At the a Pourbaix diagram (r²SCAN, with tabulated energies of ions and oxides) level, Ni₉GaB₈ (Cmcm) (pH: 7) shows a driving force to decompose in water at pH 7 and 1.23 V of 4.26 eV per atom, a share of its atoms other than O and H that dissolve or leave as gas at pH 7 and 1.23 V of 92 % and a volume of the solids with oxygen that it turns into at pH 7 and 1.23 V, over its own of 0.2.